Calculated properties

[DFT-LDA] B2NP in P-4m2, -1.5% biaxial strain in the (001) plane, other dimensions held (remark: doubtful): average electron effective mass = 0.32 m0
[r2SCAN meta-GGA] InAlS₂ in No. 15: average electron effective mass = 0.22 m0
[r2SCAN+rVV10] calcite calcium carbonate in No. 167, under 20 GPa pressure (remark: doubtful): average electron effective mass = 1.56 m0
[DFT (PBEsol)] LiAuS₂ in No. 1: average electron effective mass = 0.67 m0
[PBE+D3] MgHgS₂ in No. 115: average electron effective mass = 0.16 m0
[DFT-LDA] yttrium orthoborate (YBO₃) in No. 221: average electron effective mass = 0.55 m0
[r2SCAN+rVV10] α-gallium germanium telluride: average electron effective mass = 0.21 m0
[r2SCAN+D4] Bi₄HgS₂I₂ in No. 12: average electron effective mass = 0.31 m0
[PBE+D3(BJ)] rock-salt BaS in Fm-3m, +2% biaxial strain in the (001) plane, other dimensions held (remark: doubtful): average electron effective mass = 0.44 m0
[DFT-LDA] t-zirconium oxide, uniaxial strain ∥ [110]: +3%: average electron effective mass = 0.70 m0
[r2SCAN meta-GGA] 2H-zinc(II) sulfide: average electron effective mass = 0.20 m0 [experimental value: electron mass 0.28 m_e (experimental value quoted from Madelung's 1992 compilation)]
[DFT-LDA] tetragonal rutile stannic oxide, (001)-plane biaxial strain: -2.4%: average electron effective mass = 0.19 m0 [experimental value: unstrained SnO2 (P42/mnm): electron mass 0.3 m_e (density-of-states)]
[RPBE] Al₂AsSb in No. 115, under 2 GPa pressure: average electron effective mass = 0.17 m0
[optB86b-vdW] lithium niobite (LiNbO₂) in No. 194, under 8 GPa pressure: average electron effective mass = 1.58 m0
[r2SCAN meta-GGA] PbLa₂Se₄ in No. 122: average electron effective mass = 0.53 m0
[DFT (PBEsol)] SnBiSbTe₄, 2D sheet: average electron effective mass = 0.10 m0
[DFT (PBEsol)] magnesium germanium nitride (MgGeN₂) in No. 122: average electron effective mass = 0.23 m0
[r2SCAN meta-GGA] indium monochloride (InCl) in No. 225: average electron effective mass = 0.31 m0
[GLLB-SC] half-Heusler titanium cobalt antimonide in No. 216: average electron effective mass = 1.64 m0
[r2SCAN meta-GGA] SnGe2O5 in P-1: average electron effective mass = 0.87 m0
[PBE+D3(BJ)] WSSe in No. 156: average electron effective mass = 0.62 m0
[DFT (PBEsol)] cubic perovskite RbZnF3 in Pm-3m, on the lattice of KZnF3: average electron effective mass = 0.42 m0
[DFT-LDA] B₂AsSb in No. 160: average electron effective mass = 0.30 m0
[DFT (PBEsol)] ZrCO₄ in No. 141 (remark: doubtful): average electron effective mass = 3.14 m0